Computed values

- Ba3Sr2In4 intermetallic [P-3m1, no. 164]: r2SCAN energy above the convex hull 59 meV per atom, E_coh per atom 2.61 eV atom⁻¹, electronic density of states at the Fermi level N(E_F) 0.72 per eV per atom, γ_bare 15.30 mJ/(mol K²), ρ 5.06 g/cm^3
- Zr2TiTe6 (zirconium titanium telluride) [R-3, no. 148]: PBEsol+DMFT Sommerfeld coefficient γ 7.704 mJ/(mol K²)
- LiMnI4 (lithium manganese iodide) [P2/m, no. 10]: r²SCAN+U+rVV10 energy above the convex hull 74 meV per atom, electronic density of states at the Fermi level N(E_F) 0.49 per eV per atom, γ_bare 6.96 mJ/(mol K²), ρ 4.93 g/cm^3, E_form (SOC) -0.806 eV atom⁻¹
- CaIrO3-type MgGeO3: r2SCAN vibrational entropy at 50 K 3.5 J/(mol K), vibrational entropy at 100 K 14.5 J/(mol K), vibrational entropy at 200 K 46.0 J/(mol K), vibrational entropy at 298 K 77.5 J/(mol K), vibrational entropy at 600 K 150.0 J/(mol K), vibrational entropy at 1000 K 210.0 J/(mol K); vs experimental value: MgGeO3 (phase not stated): standard entropy 70.5 J/(mol K) (298 K)
- Sr2Pt3GaGe4 [P-4m2]: r2SCAN energy above the convex hull 25 meV per atom, E_coh per atom 4.66 eV atom⁻¹, electronic density of states at the Fermi level N(E_F) 0.37 per eV per atom, γ_bare 8.8 mJ/(mol K²), ρ 9.35 g/cm^3, E_form (SOC) -0.742 eV atom⁻¹
- AmPd2 intermetallic [Fd-3m, no. 227]: r2SCAN E_coh per atom 4.21 eV atom⁻¹, electronic density of states at the Fermi level N(E_F) 0.72 per eV per atom, γ_bare 5.10 mJ/(mol K²), ρ 13.09 g/cm^3, E_form (SOC) -0.723 eV atom⁻¹
- CuAgGa2 [R3m]: r2SCAN energy above the convex hull 111 meV per atom, E_coh per atom 3.07 eV atom⁻¹, electronic density of states at the Fermi level N(E_F) 0.30 per eV per atom, γ_bare 2.88 mJ/(mol K²), ρ 8.40 g/cm^3
- CaY2Ni4In2 intermetallic [C2/m, no. 12]: r2SCAN energy above the convex hull 97 meV per atom, E_coh per atom 4.12 eV atom⁻¹, electronic density of states at the Fermi level N(E_F) 0.61 per eV per atom, γ_bare 12.87 mJ/(mol K²), ρ 6.37 g/cm^3
- palmierite (K2Pb(SO4)2): r2SCAN vibrational entropy at 50 K 44 J/(mol K), vibrational entropy at 100 K 117 J/(mol K), vibrational entropy at 200 K 230 J/(mol K), vibrational entropy at 298 K 313 J/(mol K), vibrational entropy at 600 K 494 J/(mol K), vibrational entropy at 1000 K 646 J/(mol K)
- RuBrCl2 [Ama2]: r²SCAN+rVV10 energy above the convex hull 9 meV per atom, E_coh per atom 3.38 eV atom⁻¹, electronic density of states at the Fermi level N(E_F) 0.58 per eV per atom, γ_bare 5.48 mJ/(mol K²), ρ 4.44 g/cm^3
- Ti2NbGe (titanium niobium germanide) [P4/mmm, no. 123]: r2SCAN energy above the convex hull 60 meV per atom, E_coh per atom 5.36 eV atom⁻¹, electronic density of states at the Fermi level N(E_F) 0.62 per eV per atom, γ_bare 5.80 mJ/(mol K²), ρ 6.74 g/cm^3
- Cu2InGaTe4 (copper indium gallium telluride) [I-4, no. 82]: r²SCAN+rVV10 C_V at 50 K 85.6 J/(mol K), C_V at 100 K 149.6 J/(mol K), C_V at 200 K 184.0 J/(mol K), C_V at 298 K 192.8 J/(mol K), C_V at 600 K 197.6 J/(mol K), C_V at 1000 K 199.2 J/(mol K)
- Cu2MoO5 (copper molybdenum oxide) [C2/m, no. 12]: r2SCAN C_V at 50 K 33.6 J/(mol K), C_V at 100 K 75.2 J/(mol K), C_V at 200 K 126.4 J/(mol K), C_V at 298 K 152.8 J/(mol K), C_V at 600 K 184.0 J/(mol K), C_V at 1000 K 193.6 J/(mol K)
- La2Mn3IrSi4 (lanthanum manganese iridium silicide) [P-4m2, no. 115]: r2SCAN energy above the convex hull 8 meV per atom, E_coh per atom 5.09 eV atom⁻¹, electronic density of states at the Fermi level N(E_F) 0.41 per eV per atom, γ_bare 9.7 mJ/(mol K²), ρ 6.82 g/cm^3, E_form (SOC) -0.756 eV atom⁻¹
- K3OI [Pm-3m]: r²SCAN, quasi-harmonic to first order, at constant pressure, with the electrons' part, if any r2SCAN-calculated heat capacity Cp at room temperature 124.5 J/(mol K)
- Li2CrPaSe4 (lithium chromium protactinium selenide) [P2/m, no. 10]: r2SCAN energy above the convex hull 36 meV per atom, E_coh per atom 4.21 eV atom⁻¹, electronic density of states at the Fermi level N(E_F) 0.26 per eV per atom, γ_bare 4.96 mJ/(mol K²), ρ 5.85 g/cm^3, E_form (SOC) -1.325 eV atom⁻¹
- PdNiP (palladium nickel phosphide) [P4/nmm, no. 129], (100)-oriented surface, film thickness 3.6 Å: PBEsol+DMFT Sommerfeld coefficient γ 5.457 mJ/(mol K²)
- Tl2PbMnCl8 (thallium lead manganese chloride) [P2/m, no. 10]: r²SCAN+U+rVV10 energy above the convex hull 121 meV per atom, electronic density of states at the Fermi level N(E_F) 0.27 per eV per atom, γ_bare 7.7 mJ/(mol K²), ρ 4.70 g/cm^3, E_form (SOC) -1.078 eV atom⁻¹
- Ba2Ru2O7 (barium ruthenium oxide) [Fd-3m, no. 227], with the lattice vectors of Ca2Ru2O7: PBEsol+DMFT Sommerfeld coefficient γ 22.20 mJ/(mol K²)
- V6IrAl intermetallic [Pm-3, no. 200]: PBEsol+DMFT Sommerfeld coefficient γ 24.368 mJ/(mol K²)
- ZrTi2Ir intermetallic [Ama2, no. 40]: PBEsol+DMFT Sommerfeld coefficient γ 18.740 mJ/(mol K²)
- Pt2Al3 [P-3m1]: PET-OMAD-S (machine-learned potential) softest optical mode frequency at q = 0 (negative if unstable) 111.5 cm⁻¹, mean coefficient of linear thermal expansion at room temperature 10.26 ×10⁻⁶ K⁻¹, Grüneisen parameter at room temperature 1.969, isobaric heat capacity C_p at room temperature 115.05 J/(mol K), S at 298.15 K 147.55 J/(mol K)
- Eu2Y3S6 [C2/m]: r2SCAN energy above the convex hull 1 meV per atom, E_coh per atom 5.56 eV atom⁻¹, electronic density of states at the Fermi level N(E_F) 0.22 per eV per atom, γ_bare 5.7 mJ/(mol K²), ρ 4.63 g/cm^3
- scheelite HoVO4: r²SCAN, harmonic ω_upper/ω_lower of the lowest phonon gap (r2SCAN, 1 if none) 1.43, ZPVE (r²SCAN) 72.1 meV per atom, r2SCAN vibrational entropy at 298 K 114.0 J/(mol K)
- Sc3Al intermetallic [P6_3/mmc, no. 194]: r2SCAN energy above the convex hull 0.0 meV per atom, E_coh per atom 4.21 eV atom⁻¹, electronic density of states at the Fermi level N(E_F) 0.84 per eV per atom, γ_bare 7.92 mJ/(mol K²), ρ 3.08 g/cm^3
- Pd2Cu4Au3 intermetallic [C2/m, no. 12]: r2SCAN energy above the convex hull 19 meV per atom, E_coh per atom 3.89 eV atom⁻¹, electronic density of states at the Fermi level N(E_F) 0.32 per eV per atom, γ_bare 6.75 mJ/(mol K²), ρ 13.62 g/cm^3, E_form (SOC) -0.116 eV atom⁻¹
- TlHg5Cl11 (thallium mercury chloride) [C2/m, no. 12]: r²SCAN+rVV10 C_V at 50 K 224 J/(mol K), C_V at 100 K 318 J/(mol K), C_V at 200 K 384 J/(mol K), C_V at 298 K 405 J/(mol K), C_V at 600 K 418 J/(mol K), C_V at 1000 K 422 J/(mol K)
- GeNb3S6 [P63/mcm]: r2SCAN energy above the convex hull 0.0 meV per atom, E_coh per atom 5.21 eV atom⁻¹, electronic density of states at the Fermi level N(E_F) 0.29 per eV per atom, γ_bare 6.8 mJ/(mol K²), ρ 4.56 g/cm^3; vs experimental value: GeNb3S6 (2H-NbS2 superstructure, hexagonal): density 4.64 g/cm³ (calculated from lattice parameters, X-ray)
- UB4 (uranium boride) [P4/mbm, no. 127]: r2SCAN energy above the convex hull 0.0 meV per atom, E_coh per atom 6.61 eV atom⁻¹, electronic density of states at the Fermi level N(E_F) 0.11 per eV per atom, γ_bare 1.35 mJ/(mol K²), ρ 9.25 g/cm^3, E_form (SOC) -0.569 eV atom⁻¹; vs experimental value: cohesive energy 6.36 eV per atom (tetragonal, atomization energy from thermochemical data at 298 K), Sommerfeld coefficient 24.9 mJ/(mol K²), density 9.32 g/cm³ (tetragonal), formation enthalpy -245.6 kJ/mol, or -0.50909 eV/atom (298 K)
- Cs2NaMnI6 (cesium sodium manganese iodide) [P-3m1, no. 164]: r²SCAN+U+rVV10 energy above the convex hull 52 meV per atom, electronic density of states at the Fermi level N(E_F) 0.18 per eV per atom, γ_bare 4.3 mJ/(mol K²), ρ 4.54 g/cm^3, E_form (SOC) -1.234 eV atom⁻¹
- Nb3C2 (niobium carbide) [P4/mbm, no. 127]: PBEsol+DMFT Sommerfeld coefficient γ 5.585 mJ/(mol K²)
- MgMoCu2 intermetallic [P4/mmm, no. 123]: r2SCAN softest optical mode frequency at q = 0 (negative if unstable) 143.6 cm⁻¹, mean coefficient of linear thermal expansion at room temperature 16.20 ×10⁻⁶ K⁻¹, Grüneisen parameter at room temperature 2.292, isobaric heat capacity C_p at room temperature 97.24 J/(mol K), S at 298.15 K 129.00 J/(mol K)